Calculated properties

We ran DFT (r2SCAN) on hexagonal V2Nb [P6_3/mmc, no. 194] and found that its average volume per atom is 15.1 Å³ per atom.
When tetragonal Al2InP2As [I-4m2, no. 119] is calculated with DFT (LDA), the ΔEf is -0.42 eV atom⁻¹.
When tetragonal Cd3S2Te [I4/mmm, no. 139] is calculated with DFT (LDA), the crystal density is 6.781 g/cm3, the average nearest-neighbour interatomic distance is 2.640 angstrom, the lattice parameter a is 3.950 angstrom, the lattice constant c is 16.60 angstrom and the ⟨d⟩ from the Cd site to its 6 NNs is 2.786 angstrom.
When hexagonal CrCsF4 [P-62m, no. 189] is calculated with r2SCAN+rVV10, the theoretical minimum direct energy gap is 2.77 eV.
We ran linear response in PBEsol on cubic TlLu [Pm-3m, no. 221] and found that its electron-phonon coupling constant λ is 0.45.
We ran r2SCAN+rVV10 on the (110) surface of pre-perovskite PbTiO3 [I4/m] and found that its surface energy σ is 0.56 J/m2.
Measurements on unstrained TlBr (CsCl type, Pm-3m) find a band gap of 2.68 eV. We ran PBE+SOC on cubic TlBr [Fm-3m, no. 225] (on the lattice of TlCl) and found that its theoretical band-gap energy is 1.37 eV.
We ran GFN1-xTB (tight binding) on orthorhombic Ga3InP4 [Pmm2, no. 25] and found that its average volume per atom is 23.1 Å³ per atom.
When TiSr2O4 (I4/mmm) is measured, the volume is 13.58 Å³/atom (diffraction). We ran DFT-PBEsol on layered perovskite TiSr2O4 and found that its average volume per atom is 13.4 Å³ per atom.
When cubic ZnCd2Ge [F-43m, no. 216] is calculated with PBEsol+D3(BJ), the DOS near EF (about ±0.2 eV) is 0.325 states/eV per atom and the ⟨vF⟩ is 9.632 10⁵ m/s.
In experiments on CaMgSi (Pnma), the volume is 22.93 Å³/atom (296 K, diffraction). We ran r2SCAN+rVV10 on CaMgSi [Pnma] and found that its average volume per atom is 22.6 Å³ per atom.
When monoclinic InScYN3 [C2/m, no. 12] (C2/m order with 57% unlike pairs) is calculated with hybrid DFT (HSE06), the theoretical band-gap energy is 2.31 eV.
We ran a study of an altermagnet's splitting in HSE06 (with r2SCAN+U's k-mesh correction) on CrICl [C2/c] and found that its average altermagnetic spin splitting (HSE06) is 0.025 eV.
In experiments on AlTi3 (P63/mmc), the linear thermal expansion coefficient is 12 10⁻⁶/K (296 to 1273 K) and the linear thermal expansion coefficient is 12 10⁻⁶/K (D0_19). When hexagonal AlTi3 [P6_3/mmc, no. 194] is calculated with DFT-PBEsol (remark: doubtful: the k-mesh, or the interpolation on it, may be too coarse), the orientation-averaged linear thermal expansion coefficient αL(300 K) is 7.983 10⁻⁶/K, the linear thermal expansion coefficient perpendicular to the c axis at 300 K is 7.929 10⁻⁶/K, the αc at 300 K is 8.092 10⁻⁶/K and the mode-averaged Grüneisen parameter at T = 300 K is 1.256.
When ScAlCO [P63mc] is calculated with PBE0, the ΔEf is -1.86 eV atom⁻¹.
When rhombohedral AlInN2 [R3m, no. 160] (+3% biaxial strain in the (0001) plane, other dimensions held) is calculated with r2SCAN+rVV10, the hole effective mass (harmonic mean over directions) is 0.362 mₑ.
We ran DFT (r2SCAN) on orthorhombic VZnRbO4 [Pna2_1, no. 33] and found that its theoretical band-gap energy is 4.06 eV.
When orthorhombic BeW2B [Amm2, no. 38] is calculated with DFT (r2SCAN), the photon-energy span of the hyperbolic band is 0.00 eV, the C* value in CIELAB colour space is 2, the lightness in CIE L*a*b* colour space is 74, the a* (CIE 1976 L*a*b*) is 2, the color coordinate b* is -1 and the minimum plasma energy over polarizations is 5.34 eV.
When cubic Fe3LiC [Pm-3m, no. 221] is calculated with DFT-PBE, the magnetization M is 1.00 Bohr magnetons per atom.
We ran PET-OMAD-S (machine-learned potential) on matlockite-type PbFBr and found that its shear modulus (VRH average) is 16.57 GPa, its E_Hill is 44.03 GPa, its elastic stiffness coefficient c11 is 73.40 GPa, its elastic stiffness coefficient c12 is 40.09 GPa, its elastic stiffness coefficient c13 is 35.61 GPa and its elastic stiffness coefficient c33 is 41.25 GPa.
We ran PBEsol+DMFT at 600 K on monoclinic Cr3AlLi4O8 [P2/m, no. 10] and found that its minimum of the magnetic-ion character at the VBM and at the CBM (DMFT, 0 if gapless or if the gap is set by a wide band) is 79 % and its site-averaged persistent magnetic moment μ_Cr in DMFT is 2.9 μB.
When trigonal GaSrSiH [P3m1, no. 156] is calculated with DFT-PBE, the hole effective mass (harmonic mean over directions) is 0.492 mₑ.
When the (111) surface plane of cubic Ag3Ni [Pm-3m, no. 221] (4.6 Å film) is calculated with DFT-PBE, the surface energy σ is 0.89 J/m2.
We ran r2SCAN+rVV10 on Ge3SiAs4Se4 [Pnn2] and found that its average volume per atom is 25.4 Å³ per atom.